Values from experiment

- AgGaO2 (R-3m, hexagonal axes, Z = 3, powder XRD): unit cell volume (measured) 143.3 Å³, or 11.94 Å³ per atom
- Mn3Si (DO3, Fm-3m, Z = 4, powder, X-ray diffraction): unit cell volume (measured) 187.9 Å³, or 11.75 Å³ per atom
- CuI (P63mc, Z = 2, diffraction): unit cell volume (measured) 114.1 Å³, or 28.51 Å³ per atom
- Co3S4 (Fd-3m, Z = 8, X-ray powder diffraction): unit cell volume (measured) 832 Å³, or 14.86 Å³ per atom